{"formula": "CuC6O10N6H12 (P-1, 35 atoms per cell, 120 K, diffraction)", "source": "measured", "unit-cell volume": "322.8 Å³, or 9.22 Å³ per atom"}